Calculated properties

Calculations on orthorhombic La₄FeSb₂Se₁₀ [Pbcm] with BLYP yield a Fe spin moment of 3.10 μ_B.
In the lab, FeSO4 (CrVO4 type, Cmcm) shows an ordered moment of 4.1 μB (for Fe). Calculations on beta-FeSO₄ with revPBE+D3 (remark: D3 may have made this false) yield a Fe spin moment of 3.32 μ_B.
When FeI2 (P-3m1) is measured, the ordered moment is 3.7 μB (for Fe). With r²SCAN, we obtain for CdI2-type FeI₂ a Fe spin moment of 3.54 μ_B.